First-principles data

| crystal | space group | case | functional | remark | result | observed |
|---|---|---|---|---|---|---|
| HoPS4 | I4_1/acd | - | r²SCAN | 4f levels left out | energy above the convex hull 6 meV per atom; crystallographic density Dx 3.96 g cm⁻³ | - |
| CsOH·2H2O | Pca2_1 | - | r2SCAN+SOC | - | r2SCAN Eg w/ SOC 5.36 eV | - |
| Li5AsS4Br2 | Amm2 | - | r²SCAN | - | calculated band-gap energy 2.42 eV | - |
| Ca2Al2S2Se3 | P-3m1 | - | HSE06+D3 | - | calculated direct gap Eg,dir 2.121 eV | - |
| beta-Ga2O3 | - | Li_i-Zn_Ga | HSE | shallow levels aren't counted | most positive stable net charge 2 e; most negative thermodynamically stable charge state 0 e | - |
| manganese iron silicide (MnFeSi) | P-62m | - | r²SCAN | - | magnetic moment 1.66 Bohr magnetons per atom | - |
| BaCdAl | I4/mmm | on the lattice of BaMgAl | PET-OMAD-S (machine-learned potential) | - | minimum optical phonon frequency ω_min at the Γ point (imaginary modes negative) 58.08 1/cm | - |
| silver molybdenum sulfide (AgMo6S8) | R-3 | (11-20) facet, terminated by S over MoS | r²SCAN | - | surface energy γ 0.57 J/m2 | - |
| Ag-Pt compound AgPt | P4/nmm | 4 + 4 superlattice | r²SCAN | - | volume 16.2 Å³/atom | - |
| SrGaBi | Pnma | - | r2SCAN+rVV10 | - | 400–700 nm absorption cross section per volume of a sphere in water in the small-particle limit 13 μm²/μm³; 700–1350 nm absorption cross section per volume of a sphere in water in the small-particle limit 5.0 μm²/μm³ | - |
| La-Sc-Cu compound La2ScCu | P4mm | - | GGA-PBEsol | - | crystallographic density Dx 6.376 g cm⁻³; average nearest-neighbor distance ⟨dNN⟩ 3.030 Å; unit-cell parameter a 3.464 Å; unit-cell edge length c 8.383 Å; average distance from the Cu site to its 4 nearest neighbors 2.757 Å | - |
| Ta3Sn | Pm-3n | - | vdW-DF3-opt1 | doubtful: it includes the strain energy of another functional's geometry | heat of formation -0.03 eV/atom | - |
| C14H18N4O12Zn | P-1 | - | r2SCAN+rVV10 | - | energy above the convex hull 227 meV per atom; cohesive energy of the solid 4.75 eV/atom; crystallographic density Dx 1.90 g cm⁻³ | - |
| Mn-Co compound MnCo | Pm-3m | - | r2SCAN+rVV10 | - | mean E_vac for a set of vacancies 2.50 eV | - |
| bismuth telluride (Bi2Te3) | Fmm2 | - | HSE06+SOC | - | Sc (undoped, 300 K) -255 μV K⁻¹; Sc (undoped, 600 K) -139 μV K⁻¹; Sc (undoped, 900 K) -95 μV K⁻¹ | - |
| molybdenum cobalt boride (Mo3CoB3) | Cmcm | - | r²SCAN | - | Vzz at the Co nucleus 2.94 ×10²¹ V/m²; Co quadrupolar asymmetry parameter ηQ 0.53; magnitude of the Co quadrupole coupling constant 29.8 MHz; highest nuclear quadrupole resonance frequency of cobalt 6.20 MHz | - |
| C2H8Co2O8P2 | P2_1/c | - | r2SCAN+rVV10 | - | volume 9.1 Å³/atom | volume = 9.31 Å³/atom (293 K, diffraction) |
| indium gallium nitride (In4GaN5) | Imm2 | (100) facet, 5.2 Å film | LDA | doubtful: it includes the strain energy of another functional's geometry | surface energy γ 1.81 J/m2 | - |
| CdGe2Na2S6 | Cc | - | r²SCAN | - | NLO coefficient d_powder 4.56 pm/V; maximum SHG coefficient d for parallel pump and harmonic polarizations 6.30 pm/V; Miller's ratio 0.118 pm/V | - |
| sodium tin phosphide (NaSnP) | P6_3mc | - | r2SCAN+SOC | The undoped crystal's own electrons and holes change the coefficient by 10 μV/K or more up to 10¹⁹ per cm³ at 900 K, and the second set's often at heavier doping and lower temperature too. Those values hang on the gap, and on giving electrons and holes the same relaxation time. r2SCAN usually makes a gap too narrow. HSE06 gives these bands a gap of 1.04 eV | 600 K conductivity-to-relaxation-time ratio (undoped) 0.0048 ×10¹⁸ per Ω m s; 900 K conductivity-to-relaxation-time ratio (undoped) 0.12 ×10¹⁸ per Ω m s | - |
| TlCuThSe3 | Cmcm | Mg on Cu's site | r2SCAN+rVV10 with HSE06 band edges | further charges may be stable | (+1/0) charge transition level above the VBM 2.02 eV; (+1/0) charge transition level below the CBM 0.24 eV | - |
| CuGeMn2S4 | I-42m | - | r²SCAN | - | number of electrons in occupied 4p states per Ge atom 2.0; number of electrons in occupied 3p states per S atom 4.9; occupied S 3p band center relative to the Fermi level -4.48 eV | - |
| Y2InTaO7 | Ama2 | - | MACE-MPA-0 (machine-learned potential) | - | minimum optical phonon frequency ω_min at the Γ point (imaginary modes negative) 37.75 1/cm | - |
| lanthanum beryllium oxide (La2Be2O5) | C2/c | - | r²SCAN | - | mean vibrational wavenumber of the La sublattice 135 1/cm; mean vibrational wavenumber of the Be sublattice 662 1/cm; mean vibrational wavenumber of the O sublattice 415 1/cm | - |
| Pt2FeSi | Fmmm | - | PET-OMat-S (machine-learned potential) | - | volume 14.0 Å³/atom | - |
| PdRuTe4 | P21/c | - | r²SCAN | - | magnitude of the Ru quadrupole coupling constant 44.1 MHz; highest nuclear quadrupole resonance frequency of ruthenium 13.0 MHz | - |
| iron gallium germanide (Fe6GaGe) | P-6m2 | - | SCAN | - | reflectivity at 589 nm 57.02 %; RI at 589 nm 3.319; imaginary refractive index (589 nm) 3.498; RI at 193 nm 2.063; imaginary refractive index (193 nm) 2.106 | - |
| ScCoBC | Pmm2 | 3 + 3 superlattice | HSE | - | density of electronic states g(E) within roughly 0.4 eV on either side of the Fermi level 0.305 states/eV per atom | - |
| C16H14O4S2 | P-1 | - | r2SCAN+rVV10 | - | heat of formation -0.22 eV/atom | - |
| Sr3InRhO6 | R-3c | electrons | r2SCAN+SOC | - | max. power factor/τ (T = 300 K) 2.7 ×10¹⁰ W/(m K² s); max. power factor/τ (T = 600 K) 6.8 ×10¹⁰ W/(m K² s); max. power factor/τ (T = 900 K) 10 ×10¹⁰ W/(m K² s) | - |
| Ca-Mg-Ga compound Ca6Mg5Ga | Immm | - | r²SCAN | - | 400–700 nm absorption cross section per volume of a sphere in water in the small-particle limit 31 μm²/μm³; 700–1350 nm absorption cross section per volume of a sphere in water in the small-particle limit 7.7 μm²/μm³ | - |
| ClO2Rb | Cmcm | -1% biaxial strain in the (001) plane | HSE | - | calculated band-gap energy 4.17 eV | - |